r²SCAN predicts that sphalerite-type cadmium telluride has a κ_ph,a (300 K, r2SCAN BTE) of 6.11 W/(m K), a b-axis lattice thermal conductivity at 300 K from the Boltzmann transport equation with r2SCAN of 6.11 W/(m K), a c-axis lattice thermal conductivity at 300 K from the Boltzmann transport equation with r2SCAN of 6.11 W/(m K), a mean free path above which phonons carry half of the heat at 300 K (Boltzmann transport, r²SCAN) of 179.5 nm, a lattice contribution to the thermal conductivity at 300 K (directional average, single isotope per element, r2SCAN + BTE) of 6.23 W/(m K) and a four-phonon contribution to the total scattering rate of heat-carrying phonons at 300 K (BTE, r2SCAN) of 30.0 %. In the lab, CdTe (F-43m) shows a thermal conductivity of 6.28 W/(m K) (lattice part) and a thermal conductivity of 7.5 W/(m K) (300 K).
r²SCAN gives MgAlCrO4 spinel (Imma) (remark: without scattering by spins) a κ_ph,a (300 K, r2SCAN BTE) of 37.88 W/(m K), a b-axis lattice thermal conductivity at 300 K from the Boltzmann transport equation with r2SCAN of 43.78 W/(m K), a c-axis lattice thermal conductivity at 300 K from the Boltzmann transport equation with r2SCAN of 43.38 W/(m K), a lattice contribution to the thermal conductivity at 300 K (directional average, single isotope per element, r2SCAN + BTE) of 42.34 W/(m K) and a r2SCAN phonon thermal conductivity κ_ph in the direction of best heat conduction at 300 K of 43.78 W/(m K).
r²SCAN+rVV10 gives chalcopyrite BeSiAs2 (I-42d) a κ_ph,a (300 K, r2SCAN BTE) of 126.35 W/(m K), a b-axis lattice thermal conductivity at 300 K from the Boltzmann transport equation with r2SCAN of 126.35 W/(m K), a c-axis lattice thermal conductivity at 300 K from the Boltzmann transport equation with r2SCAN of 128.89 W/(m K), a mean free path above which phonons carry half of the heat at 300 K (Boltzmann transport, r²SCAN) of 393.8 nm, a lattice contribution to the thermal conductivity at 300 K (directional average, single isotope per element, r2SCAN + BTE) of 128.39 W/(m K) and a four-phonon contribution to the total scattering rate of heat-carrying phonons at 300 K (BTE, r2SCAN) of 14.1 %.
r²SCAN predicts that orthorhombic La4O4Se3 (Amm2) has a κ_ph,a (300 K, r2SCAN BTE) of 4.56 W/(m K), a b-axis lattice thermal conductivity at 300 K from the Boltzmann transport equation with r2SCAN of 5.78 W/(m K), a c-axis lattice thermal conductivity at 300 K from the Boltzmann transport equation with r2SCAN of 2.75 W/(m K), a mean free path above which phonons carry half of the heat at 300 K (Boltzmann transport, r²SCAN) of 23.1 nm, a lattice contribution to the thermal conductivity at 300 K (directional average, single isotope per element, r2SCAN + BTE) of 4.41 W/(m K) and a four-phonon contribution to the total scattering rate of heat-carrying phonons at 300 K (BTE, r2SCAN) of 6.4 %.
r²SCAN+rVV10 predicts that rhombohedral NaBiTeSe (R-3m) has a κ_ph,a (300 K, r2SCAN BTE) of 1.38 W/(m K), a b-axis lattice thermal conductivity at 300 K from the Boltzmann transport equation with r2SCAN of 1.38 W/(m K), a c-axis lattice thermal conductivity at 300 K from the Boltzmann transport equation with r2SCAN of 0.74 W/(m K), a mean free path above which phonons carry half of the heat at 300 K (Boltzmann transport, r²SCAN) of 8.5 nm, a lattice contribution to the thermal conductivity at 300 K (directional average, single isotope per element, r2SCAN + BTE) of 1.17 W/(m K) and a four-phonon contribution to the total scattering rate of heat-carrying phonons at 300 K (BTE, r2SCAN) of 10.4 %.
r²SCAN gives tetragonal CuHg2AlSe4 (I-4) a κ_ph,a (300 K, r2SCAN BTE) of 0.80 W/(m K), a b-axis lattice thermal conductivity at 300 K from the Boltzmann transport equation with r2SCAN of 0.80 W/(m K), a c-axis lattice thermal conductivity at 300 K from the Boltzmann transport equation with r2SCAN of 0.81 W/(m K), a mean free path above which phonons carry half of the heat at 300 K (Boltzmann transport, r²SCAN) of 60.0 nm, a lattice contribution to the thermal conductivity at 300 K (directional average, single isotope per element, r2SCAN + BTE) of 0.81 W/(m K) and a four-phonon contribution to the total scattering rate of heat-carrying phonons at 300 K (BTE, r2SCAN) of 31.5 %.
r²SCAN gives orthorhombic Hf6PtC4 (Cmcm) (remark: without scattering by electrons; metallic, and in good metals electrons carry most of the heat; the lattice part leaves out scattering by electrons, so may be too high) a κ_ph,a (300 K, r2SCAN BTE) of 20.40 W/(m K), a b-axis lattice thermal conductivity at 300 K from the Boltzmann transport equation with r2SCAN of 12.76 W/(m K), a c-axis lattice thermal conductivity at 300 K from the Boltzmann transport equation with r2SCAN of 8.40 W/(m K), a lattice contribution to the thermal conductivity at 300 K (directional average, single isotope per element, r2SCAN + BTE) of 14.57 W/(m K) and a largest principal value of the r2SCAN BTE lattice thermal conductivity tensor at 300 K of 20.40 W/(m K).
r²SCAN predicts that Zn3BeTe4 (P-43m) has a κ_ph,a (300 K, r2SCAN BTE) of 15.35 W/(m K), a b-axis lattice thermal conductivity at 300 K from the Boltzmann transport equation with r2SCAN of 15.35 W/(m K), a c-axis lattice thermal conductivity at 300 K from the Boltzmann transport equation with r2SCAN of 15.35 W/(m K), a mean free path above which phonons carry half of the heat at 300 K (Boltzmann transport, r²SCAN) of 200.1 nm, a lattice contribution to the thermal conductivity at 300 K (directional average, single isotope per element, r2SCAN + BTE) of 16.21 W/(m K) and a four-phonon contribution to the total scattering rate of heat-carrying phonons at 300 K (BTE, r2SCAN) of 14.7 %.
r²SCAN+rVV10 predicts that Ag2ZnSiTe4 (I-42m) has a κ_ph,a (300 K, r2SCAN BTE) of 1.38 W/(m K), a b-axis lattice thermal conductivity at 300 K from the Boltzmann transport equation with r2SCAN of 1.38 W/(m K), a c-axis lattice thermal conductivity at 300 K from the Boltzmann transport equation with r2SCAN of 0.92 W/(m K), a mean free path above which phonons carry half of the heat at 300 K (Boltzmann transport, r²SCAN) of 14.0 nm, a lattice contribution to the thermal conductivity at 300 K (directional average, single isotope per element, r2SCAN + BTE) of 1.25 W/(m K) and a four-phonon contribution to the total scattering rate of heat-carrying phonons at 300 K (BTE, r2SCAN) of 22.3 %.
r²SCAN predicts that triclinic In4Sn3O12 (P-1) has a κ_ph,a (300 K, r2SCAN BTE) of 3.92 W/(m K), a b-axis lattice thermal conductivity at 300 K from the Boltzmann transport equation with r2SCAN of 3.81 W/(m K), a c-axis lattice thermal conductivity at 300 K from the Boltzmann transport equation with r2SCAN of 3.74 W/(m K), a mean free path above which phonons carry half of the heat at 300 K (Boltzmann transport, r²SCAN) of 50.4 nm, a lattice contribution to the thermal conductivity at 300 K (directional average, single isotope per element, r2SCAN + BTE) of 3.95 W/(m K) and a four-phonon contribution to the total scattering rate of heat-carrying phonons at 300 K (BTE, r2SCAN) of 15.0 %.
r²SCAN+rVV10 gives tetragonal Cs2ZnSnTe4 (I-42m) a κ_ph,a (300 K, r2SCAN BTE) of 0.79 W/(m K), a b-axis lattice thermal conductivity at 300 K from the Boltzmann transport equation with r2SCAN of 0.79 W/(m K), a c-axis lattice thermal conductivity at 300 K from the Boltzmann transport equation with r2SCAN of 1.92 W/(m K), a mean free path above which phonons carry half of the heat at 300 K (Boltzmann transport, r²SCAN) of 12.5 nm, a lattice contribution to the thermal conductivity at 300 K (directional average, single isotope per element, r2SCAN + BTE) of 1.18 W/(m K) and a four-phonon contribution to the total scattering rate of heat-carrying phonons at 300 K (BTE, r2SCAN) of 10.4 %.
r²SCAN gives rhombohedral Mg4ZnSe5 (R3m) a κ_ph,a (300 K, r2SCAN BTE) of 15.53 W/(m K), a b-axis lattice thermal conductivity at 300 K from the Boltzmann transport equation with r2SCAN of 15.53 W/(m K), a c-axis lattice thermal conductivity at 300 K from the Boltzmann transport equation with r2SCAN of 11.01 W/(m K), a mean free path above which phonons carry half of the heat at 300 K (Boltzmann transport, r²SCAN) of 72.2 nm, a lattice contribution to the thermal conductivity at 300 K (directional average, single isotope per element, r2SCAN + BTE) of 15.02 W/(m K) and a four-phonon contribution to the total scattering rate of heat-carrying phonons at 300 K (BTE, r2SCAN) of 14.7 %.
r²SCAN+rVV10 gives tetragonal InSn2Sb (I-42d) (remark: without scattering by electrons; metallic, and in good metals electrons carry most of the heat; the lattice part leaves out scattering by electrons, so may be too high) a κ_ph,a (300 K, r2SCAN BTE) of 8.43 W/(m K), a b-axis lattice thermal conductivity at 300 K from the Boltzmann transport equation with r2SCAN of 8.43 W/(m K), a c-axis lattice thermal conductivity at 300 K from the Boltzmann transport equation with r2SCAN of 8.02 W/(m K), a lattice contribution to the thermal conductivity at 300 K (directional average, single isotope per element, r2SCAN + BTE) of 8.40 W/(m K) and a largest principal value of the r2SCAN BTE lattice thermal conductivity tensor at 300 K of 8.43 W/(m K).
r²SCAN gives bridgmanite (magnesium metasilicate) (Pnma) a κ_ph,a (300 K, r2SCAN BTE) of 14.89 W/(m K), a b-axis lattice thermal conductivity at 300 K from the Boltzmann transport equation with r2SCAN of 15.96 W/(m K), a c-axis lattice thermal conductivity at 300 K from the Boltzmann transport equation with r2SCAN of 16.09 W/(m K), a mean free path above which phonons carry half of the heat at 300 K (Boltzmann transport, r²SCAN) of 46.2 nm, a lattice contribution to the thermal conductivity at 300 K (directional average, single isotope per element, r2SCAN + BTE) of 15.93 W/(m K) and a four-phonon contribution to the total scattering rate of heat-carrying phonons at 300 K (BTE, r2SCAN) of 7.7 %. In the lab, it shows a thermal conductivity of 5.1 W/(m K) (perovskite, 300 K, dense body) and a thermal conductivity of 5.1 W/(m K) (perovskite, polycrystal, 298 K, thermal diffusivity).
r²SCAN predicts that tetragonal barium ditelluride (I4/mcm) has a κ_ph,a (300 K, r2SCAN BTE) of 1.42 W/(m K), a b-axis lattice thermal conductivity at 300 K from the Boltzmann transport equation with r2SCAN of 1.42 W/(m K), a c-axis lattice thermal conductivity at 300 K from the Boltzmann transport equation with r2SCAN of 1.39 W/(m K), a mean free path above which phonons carry half of the heat at 300 K (Boltzmann transport, r²SCAN) of 9.4 nm, a lattice contribution to the thermal conductivity at 300 K (directional average, single isotope per element, r2SCAN + BTE) of 1.42 W/(m K) and a four-phonon contribution to the total scattering rate of heat-carrying phonons at 300 K (BTE, r2SCAN) of 10.0 %.
r²SCAN predicts that tetragonal La6Ge3N2 (I4/mmm) (remark: without scattering by electrons; metallic, and in good metals electrons carry most of the heat; the lattice part leaves out scattering by electrons, so may be too high) has a κ_ph,a (300 K, r2SCAN BTE) of 1.78 W/(m K), a b-axis lattice thermal conductivity at 300 K from the Boltzmann transport equation with r2SCAN of 1.78 W/(m K), a c-axis lattice thermal conductivity at 300 K from the Boltzmann transport equation with r2SCAN of 1.15 W/(m K), a lattice contribution to the thermal conductivity at 300 K (directional average, single isotope per element, r2SCAN + BTE) of 1.57 W/(m K) and a largest principal value of the r2SCAN BTE lattice thermal conductivity tensor at 300 K of 1.78 W/(m K).
r²SCAN+D4 predicts that rhombohedral antimony telluride has a κ_ph,a (300 K, r2SCAN BTE) of 1.94 W/(m K), a b-axis lattice thermal conductivity at 300 K from the Boltzmann transport equation with r2SCAN of 1.94 W/(m K), a c-axis lattice thermal conductivity at 300 K from the Boltzmann transport equation with r2SCAN of 0.61 W/(m K), a four-phonon contribution to the total scattering rate of heat-carrying phonons at 300 K (BTE, r2SCAN) of 9.0 %, a mean free path above which phonons carry half of the heat at 300 K (Boltzmann transport, r²SCAN) of 15.9 nm and a lattice contribution to the thermal conductivity at 300 K (directional average, single isotope per element, r2SCAN + BTE) of 1.50 W/(m K). When it is measured, the thermal conductivity is 0.96 W/(m K) (single crystal, in the basal plane, 298 K, lattice part, p-type) and the thermal conductivity is 1 W/(m K) (along c, bulk, approximate).